Simulation summary

When V5ReH3 (Cm) is calculated with r²SCAN, the cell volume per atom is 9.8 Å³ per atom.
We ran r²SCAN on BeHg3S4 (P-43m) and found that its cell volume per atom is 22.5 Å³ per atom.
We ran WC on wurtsalt ZnZrN2 (at 10 GPa) and found that its cell volume per atom is 11.5 Å³ per atom.
We ran r²SCAN on ScHTe (P-6m2) and found that its cell volume per atom is 16.7 Å³ per atom.
In the lab, TiSi2 (Fddd) shows a volume of 14.14 Å³/atom (diffraction). We ran r²SCAN on TiSi2 (P6_422) and found that its cell volume per atom is 14.0 Å³ per atom.
When Sr2SI2 (R-3m) is calculated with PBEsol+D3(BJ), the cell volume per atom is 33.7 Å³ per atom.
Experiment gives Mg2GeO4 (Fd-3m) a volume of 10.01 Å³/atom (diffraction). When Mg2GeO4 (C2/m) is calculated with r²SCAN, the cell volume per atom is 9.8 Å³ per atom.
When V2CrMn5B2 (P4/mbm) is calculated with r²SCAN, the cell volume per atom is 11.0 Å³ per atom.